Formula & Symmetry & System & Method & Remark & Result & experiment \\
\hline
CsHo$_2$Ag$_3$Te$_5$ & Cmcm, No. 63 & - & hybrid DFT (HSE06) & 4f levels left out & theoretical E$_g$ (direct) 1.77 eV; theoretical band gap with SOC 1.46 eV; theoretical minimum direct band gap with spin-orbit coupling 1.58 eV & - \\
SrLa$_2$MgRh & P4/mmm, No. 123 & - & DFT (r2SCAN) & - & CIELAB lightness 79; CIE a* -4; b* value 8; chroma (C*$_{ab}$) 9 & - \\
Sc$_6$Ru$_5$Ir & Immm, No. 71 & - & DFT (r2SCAN) & - & formation energy per atom -0.7 eV/atom & - \\
Ba4Ca8H21F3 & P321 & - & DFT (r2SCAN) & - & formation energy per atom -1.1 eV/atom & - \\
NbVCo & Cmcm, No. 63 & - & DFT (r2SCAN) & - & shear modulus μ 86 GPa; Young's modulus 225 GPa & - \\
calcite-type MgCO$_3$ & - & copper interstitial defect & r²SCAN with HSE06 band edges & further charges may be stable & 0–0 transition energy for hole capture starting from charge state 0 5.33 eV; lattice relaxation energy for hole capture by the 0 charge state 1.75 eV; mean phonon energy ħω for hole capture at q = 0 95 meV; HR factor S, lower limit (h⁺ capture, charge state 0) 18.4; classical hole capture barrier (q = 0) 1.83 eV; peak emission energy E$_{em}$ for hole capture at charge 0 (if radiative) 3.58 eV & - \\
CrSiS3 & R-3 & - & r²SCAN+rVV10 & - & C11 160 GPa; C12 37.1 GPa; C13 12.5 GPa; C33 37.6 GPa; C44 9.2 GPa; C14 0.0 GPa & - \\
ordered Mg$_{0.8}$Cd$_{0.2}$Se & P3m1, No. 156 & T/K = 300 & r²SCAN+rVV10 & - & 50% thermal conductivity accumulation frequency at 100 nm grain size 67 cm-1; 90% thermal conductivity accumulation frequency at 100 nm grain size 111 cm-1 & - \\
ScZr$_3$Rh$_4$ & Pmmm, No. 47 & - & DFT (r2SCAN) & - & NN Zr–Rh separation 2.81 angstrom; NN Sc–Rh separation 2.83 angstrom & - \\
Mg$_2$NiO$_3$ & Immm, No. 71 & T/K = 300 & r²SCAN+U & - & phononic part of the thermal conductivity for heat flow along the crystallographic a axis 35 W/mK; lattice thermal conductivity along the b axis 34 W/mK; c-axis phonon thermal conductivity k$_{ph}$ 28 W/mK & - \\
LaAl$_3$(BO$_3$)$_4$ & R32, No. 155 & - & hybrid DFT (HSE06) & - & theoretical E$_g$ 7.1 eV & - \\
KAgTeCl$_6$ & P312, No. 149 & - & r²SCAN+rVV10 & - & energy above the convex hull 40 meV atom⁻¹; E$_{coh}$ per atom 2.70 eV/atom; crystallographic density D$_x$ 3.03 g/cm³; formation energy per atom including spin-orbit coupling -1.087 eV/atom & - \\
SrVO$_3$ & P2$_1$/m, No. 11 & - & r²SCAN+U & - & shear modulus μ 42.0 GPa; Young's modulus 108 GPa; Poisson's ratio ν 0.29; crystallographic density D$_x$ 4.09 g/cm³; bulk modulus 77.9 GPa; elastic anisotropy index Aᵁ 1.5 & SrVO3 (Pm-3m): shear modulus 90 GPa, Young's modulus 224 GPa \\
Sb(0001) coating on WB(112) & - & - & r²SCAN+rVV10 & - & separation work 1.22 J m-2; work of adhesion (capped at twice the metal surface energy) 0.60 J m-2; θ$_c$ 0 °; interfacial spacing d 2.30 angstrom & - \\
TaNiAs & Pnma & - & DFT (r2SCAN) & - & unscreened Drude plasma frequency ħω_p 2.32 eV; minimum principal-axis bare plasma energy ħω_p,min 2.22 eV; energy of the lowest plasmon mode 22.33 eV; opaque-surface solar absorptance α$_{sol}$ 46 %; daylight transmission at 10 nm thickness 25 %; hyperbolic spectral bandwidth Δ(ħω) 0.00 eV & - \\
Sr2AgIn4Ga3 & P-4m2 & - & DFT (r2SCAN) & - & optical reflectivity R at 450 nm 59 %; optical reflectivity R at 550 nm 62 %; optical reflectivity R at 633 nm 63 %; optical reflectivity R at 650 nm 63 % & - \\